Computed values

Task: estimate the r²SCAN+rVV10 result for HgTaS2 (No. 26) (wavelength: 1200, thickness: 10).
Answer: a* (redness/greenness) 4, b* value -8, C* 9, solar absorptivity of a planar surface 61 %, light transmittance τ_v of a layer of thickness 10 nm under daylight illumination 70 % and width of the hyperbolic energy window 0.68 eV

Task: estimate the r²SCAN+rVV10 result for Mn3TiO2N2 (No. 31).
Answer: total magnetic moment per atom 0.0 μ_B/atom

Task: estimate the r²SCAN+rVV10 result for TlPbSeCl (No. 123).
Answer: highest hole effective mass in any crystal direction 0.63 m0, energy separation between the highest and second-highest valence bands at the VBM k-point 0.56 eV, minimum energy separation to the next conduction band for states near the CBM 0.33 eV, minimum splitting between the top two valence bands near the VBM 0.47 eV, splitting between the spin-up and spin-down conduction band minima 0.00 eV and absolute VBM offset between spin channels 0.00 eV

Q: What does r2SCAN meta-GGA give for ScZr3Ni2 (No. 42)?
A: The ⟨σ_abs⟩/V over the 700–1350 nm band for a small sphere in H₂O is 3.8 μm² per μm³ and the ⟨σ_abs⟩/V over the 400–700 nm band for a small sphere in H₂O is 15.7 μm² per μm³.

Q: What does r2SCAN meta-GGA give for NaAgBr2 (No. 123)?
A: The ion-clamped dielectric constant is 3.95, the frequency of the lowest-lying optical mode is 40 cm^-1, the highest Γ-point phonon frequency including LO–TO splitting is 193 cm^-1 and the frequency of Ag vibrating in phase with its periodic images is 57 cm^-1.

Task: estimate the DFT-LDA result for KTaO3 (No. 221) (at 20 GPa).
Answer: V/N 11 Å³/atom
When KTaO3 (Pm-3m) at ambient pressure is measured, the volume is 12.69 Å³/atom (298 K, diffraction).

Q: What does r2SCAN meta-GGA give for Zr2WC2P (No. 156)?
A: The total magnetic moment per atom is 0.0 μ_B/atom.

Q: What does r2SCAN meta-GGA give for Ba3Pb3V4O16 (No. 146)?
A: The density is 6.17 g cm⁻³ and the atomization energy per atom is 5.62 eV atom⁻¹.

Task: estimate the DFT (PBEsol) result for Hf3ZrN4 (P-6m2).
Answer: lowest q = 0 optical phonon frequency ν_opt (minus sign if imaginary) 93.46 cm^-1, ρ_ph(300 K) in the ab plane 26.68 uOhm cm, phonon-limited resistivity along the c axis at 300 K 7.366 uOhm cm, electron-phonon interaction constant lambda 0.357 and average distance an electron travels between collisions at 300 K 9.542 nm

Q: What does r²SCAN+rVV10 give for ordered PbTe0.5S0.5 (No. 166)?
A: The calculated bandgap energy is 0.8 eV.

Q: What does r²SCAN+rVV10 give for vacancy-ordered double perovskite Cs2SnCl6 (Fm-3m)?
A: The V/N is 30 Å³/atom.
Experimentally, it has a volume of 30.97 Å³/atom (diffraction).

Q: What does DFT (PBEsol) give for rocksalt YSe (remark: without LO-TO splitting)?
A: The top zone-centre optical mode is 213 cm^-1.